When PtSnO4 (space group I41md) is calculated with r²SCAN, harmonic, at constant volume, the harmonic heat capacity at 298 K by r2SCAN is 108.0 J/(mol K). When the strontium platinum arsenide SrPt2As2 (space group P21/c) is calculated with r²SCAN+rVV10, harmonic, at constant volume, the harmonic heat capacity at 298 K by r2SCAN is 120.5 J/(mol K). We ran r²SCAN, harmonic, at constant volume on the zirconium silicide Zr5Si4 (space group P41212) and found that its harmonic heat capacity at 298 K by r2SCAN is 199.8 J/(mol K). When tetragonal germanium dioxide (GeO2) is calculated with r²SCAN+rVV10, harmonic, at constant volume, the harmonic heat capacity at 298 K by r2SCAN is 50.1 J/(mol K). As measured, GeO2 (P42/mnm) has a heat capacity of 50.166 J/(mol K) (tetragonal, 298 K). We ran r²SCAN, harmonic, at constant volume on gallium(III) telluride (Ga2Te3) (space group Cc) and found that its harmonic heat capacity at 298 K by r2SCAN is 120.0 J/(mol K). When Ga2Te3 (cubic zinc blende with disordered cation vacancies, F-43m) is measured, the heat capacity is 125.1 J/(mol K) (powder, 298 K, Tian-Calvet and relaxation calorimetry). When YCd2AsSe2 (space group P-3m1) is calculated with r²SCAN+rVV10, harmonic, at constant volume, the harmonic heat capacity at 298 K by r2SCAN is 144.6 J/(mol K). When Li2SrSiTe4 (space group I-42m) is calculated with r²SCAN+rVV10, harmonic, at constant volume, the harmonic heat capacity at 298 K by r2SCAN is 184.8 J/(mol K). We ran r²SCAN, harmonic, at constant volume on the calcium tantalum nitride CaTaN2 (space group R-3m) and found that its harmonic heat capacity at 298 K by r2SCAN is 78.4 J/(mol K). When the palladium lead telluride Pd3Pb2Te (space group Cmcm) is calculated with r²SCAN, harmonic, at constant volume, the harmonic heat capacity at 298 K by r2SCAN is 147.0 J/(mol K). We ran r²SCAN, harmonic, at constant volume on dysprosium vanadate (DyVO4) (space group I41/a) and found that its harmonic heat capacity at 298 K by r2SCAN is 110.4 J/(mol K). When intermetallic Y3NiSn3 (space group Imm2) (element: Sn) is calculated with r²SCAN+rVV10, harmonic, at constant volume, the harmonic heat capacity at 298 K by r2SCAN is 168.7 J/(mol K). When the yttrium tungsten nitride Y2WN4 (space group Pnma) is calculated with r²SCAN, harmonic, at constant volume, the harmonic heat capacity at 298 K by r2SCAN is 130.9 J/(mol K). When Ca7Si16O39 (space group R3) is calculated with r²SCAN, harmonic, at constant volume, the harmonic heat capacity at 298 K by r2SCAN is 992 J/(mol K). When OsIr3Al4 (space group Im-3m) is calculated with r²SCAN, harmonic, at constant volume, the harmonic heat capacity at 298 K by r2SCAN is 176.0 J/(mol K). When LiNb2Se4 (space group P-3m1) is calculated with r²SCAN+rVV10, harmonic, at constant volume, the harmonic heat capacity at 298 K by r2SCAN is 161.7 J/(mol K). We ran r²SCAN, harmonic, at constant volume on the potassium platinum selenide KPt2Se3 (space group P-3m1) and found that its harmonic heat capacity at 298 K by r2SCAN is 142.8 J/(mol K). We ran r²SCAN, harmonic, at constant volume on B2 ScCo and found that its harmonic heat capacity at 298 K by r2SCAN is 46.2 J/(mol K). We ran r²SCAN, harmonic, at constant volume on the scandium titanium nitride ScTi2N3 (space group C2/m) (element: Ti) and found that its harmonic heat capacity at 298 K by r2SCAN is 109.8 J/(mol K). When Ag2HgGeTeS3 (space group Cm) is calculated with r²SCAN+rVV10, harmonic, at constant volume, the harmonic heat capacity at 298 K by r2SCAN is 186.4 J/(mol K). We ran r²SCAN, harmonic, at constant volume on zirconium germanate (ZrGeO4) (space group I41/a) and found that its harmonic heat capacity at 298 K by r2SCAN is 106.8 J/(mol K). We ran r²SCAN, harmonic, at constant volume on Ba2ZnAs2 (space group Ibam) and found that its harmonic heat capacity at 298 K by r2SCAN is 121.5 J/(mol K). We ran r²SCAN, harmonic, at constant volume on Ti3Al2O (space group P4132) and found that its harmonic heat capacity at 298 K by r2SCAN is 125.4 J/(mol K). When the zirconium boride Zr3B4 (space group Immm) is calculated with r²SCAN, harmonic, at constant volume, the harmonic heat capacity at 298 K by r2SCAN is 126.7 J/(mol K). When K3Bi2InS6 (space group P-3m1) is calculated with r²SCAN+rVV10, harmonic, at constant volume, the harmonic heat capacity at 298 K by r2SCAN is 283 J/(mol K).